1. Nb3S5 (space group P1): HSE06 + SOC intrinsic thermopower along the third most conductive direction at 300 K -45 uV/K, intrinsic thermopower along the third most conductive direction at 600 K 11 uV/K, intrinsic thermopower along the third most conductive direction at 900 K 47 uV/K
2. C24H24Cl2CuN8O10 (space group P-1): DFT-HSE06 size of the largest magnetic moment inside any copper atomic sphere 0.74 μB
3. K(110)/fluorite-structured BaF2(111): r²SCAN+rVV10 (remark: this method failed a lab check: a work of adhesion's change between two substrates) separation work 0.240 J/m², min(W_sep, 2γ_metal) 0.236 J/m²
4. C3H3KO3 (space group P21/c): r²SCAN+rVV10 and r²SCAN αe 10.6, averaged LO-phonon energy ELO 30 meV
5. UNb3O10 (space group Fddd): r²SCAN+U atomic volume 14 Å³ per atom [experimental value: volume 13.44 Å³/atom (diffraction)]
6. CsPrCr2O8 (space group P-3m1): r²SCAN shifted to the HSE06 gap ordinary index no at 589 nm (E ⊥ c) 1.90, c-axis refractive index at 589 nm 1.93
7. Sr3Pt2O6(001) (space group C2/c), outermost layer O, subsurface SrPt: DFT-r2SCAN work function Φ 3.7 eV
8. Hg2NbF6 (space group P-31m), V_{Hg}[0], 27-site supercell, all Δμ = 0 relative to the elemental phases: DFT-HSE06 (remark: doubtful: it includes the strain energy of another functional's geometry) defect formation energy 0.2 eV
9. LaZn3Ge(112) (space group I4mm): DFT-r2SCAN (remark: on the Ge side of (112), N next to La, H to Ge and La) ΔE‡_diss from NH3(g) (r²SCAN) 0.30 eV, dissociation barrier of adsorbed NH3 (r2SCAN) 1.22 eV, r2SCAN saddle-point energy for NH3 dissociation 0.302 eV
10. Ir3Si (space group I4/mcm): DFT-r2SCAN highest phonon energy ħω_max 56 meV
11. Bi3AsTe6 (space group R3m), p-type transport: HSE06 + SOC Seebeck coefficient S at T = 300 K and doping concentration 1e+18 cm⁻³ 95 uV/K, Seebeck coefficient S at T = 300 K and doping concentration 1e+19 cm⁻³ 226 uV/K, Seebeck coefficient S at T = 300 K and doping concentration 1e+20 cm⁻³ 90 uV/K
12. Sr2YNpO6 (space group P21/c): r²SCAN+U E_above_hull 0.0 meV atom⁻¹, density ρ 6.50 g/cm3
13. Pt9CuSb2 (space group P4/mmm): DFT-r2SCAN atomic volume 16 Å³ per atom
14. Sr2ScUO6 (space group P21/c): r²SCAN+U average Sr Bader charge 1.61 e, average Sc Bader charge 2.11 e, average U Bader charge 2.75 e, average O Bader charge -1.35 e
15. LiLuScTaO6 (space group Pc): DFT-r2SCAN density ρ 6.87 g/cm3, energy above the lowest-energy combination of other phases 17 meV atom⁻¹, cohesive energy 6.90 eV atom⁻¹
16. Ru2Ni2GeSi (space group P4mm): PBEsol+DMFT maximum long-time d-shell magnetic moment in the paramagnetic phase 0.432 μB, highest instantaneous on-site magnetic moment of the d electrons 1.532 μB, quasiparticle mass renormalization 1.528
17. Pnma Ca2Ge(001) on R-3m KPrO2(10-14): r²SCAN+rVV10 with HSE06 band edges (remark: 4f levels left out) VBO (Ca2Ge − KPrO2) 4.01 eV, CBO (Ca2Ge − KPrO2) -0.325 eV
18. crystalline HfZr on amorphous Al2O3: DFT-r2SCAN (remark: a learned potential made the glass) metal work function after separation from the dielectric 4.120 eV, unrelaxed work of separation 4.242 J/m²
19. Sr2AgIn (space group P21/m): DFT-r2SCAN atomic volume 34 Å³ per atom
20. La10Ge3P3 (space group P-62m): DFT-r2SCAN ρλ along the worst axis 38.1 ×10⁻¹⁶ Ω m²
21. V4O5F7 (space group P1): r²SCAN+U AFM–PM transition temperature TN 48 K, TMF 198 K, ΘCW 118 K, magnon bandwidth W 209 meV, maximum magnon velocity 7.0 km s⁻¹, lowest magnon velocity 1.8 km s⁻¹
22. copper monobromide-IV (space group P4/nmm): r²SCAN+rVV10 principal component of the electric field gradient at the copper site -0.91 ×10²¹ V/m², (Vxx − Vyy)/Vzz at the Cu site 0.00, absolute value of the nuclear quadrupole coupling constant of copper 4.85 MHz, Cu NQR frequency ν_NQR (highest line) 2.42 MHz, principal component of the electric field gradient at the bromine site 11.2 ×10²¹ V/m², (Vxx − Vyy)/Vzz at the Br site 0.00
23. P63mc BeO(10-10) on R-3m KTbS2(10-14): r²SCAN+rVV10 ideal work of separation (W_sep) 1.14 J/m², minimum interfacial distance 2.29 Å, interfacial dipole shift 0.564 eV
24. Th2Ga(211) (space group I4/mcm), outermost layer Ga, subsurface Th: DFT-r2SCAN surface formation energy 1.2 J/m²
25. double perovskite Sr2CuOsO6: DFT-r2SCAN total DOS at the Fermi energy calculated with SOC 0.48 per eV per atom
26. film of α-Li3N(10-10) on trigonal BaMg2P2(0001): r²SCAN+rVV10 ideal work of separation (W_sep) 1.36 J/m², minimum interfacial distance 2.08 Å, interfacial dipole shift -1.35 eV
27. cyclododecasulfur (elemental sulfur): r²SCAN+D3(BJ) longest S–neighbour distance in the first coordination sphere 2.052 Å
28. Cs2AgIn3Te6 (space group C2/c): DFT-r2SCAN magnetic moment per atom 0.0 μ_B/atom
29. Hf2Ti2C (space group P-3m1): DFT-HSE06 lowest q = 0 optical phonon frequency ν_opt (minus sign if imaginary) 88.84 cm^-1
30. YAgOTe (space group R-3m): MACE-MPA-0 (machine-learned potential) ΔHf -1.8 eV atom⁻¹
31. SrNi2Sn2O7 (space group I4/mmm): r²SCAN+U and HSE06 highest longitudinal-optic (LO) polar mode frequency 854 cm^-1
32. Na3Am2(BO3)3 (space group Amm2): r²SCAN shifted to the HSE06 gap long-wavelength index of refraction 1.72, electronic contribution to the dielectric constant 2.96, refractive index n (λ = 589 nm) 1.74, optical anisotropy Δn in the long-wavelength limit 0.015, optical birefringence at 589 nm 0.023, Abbe coefficient 44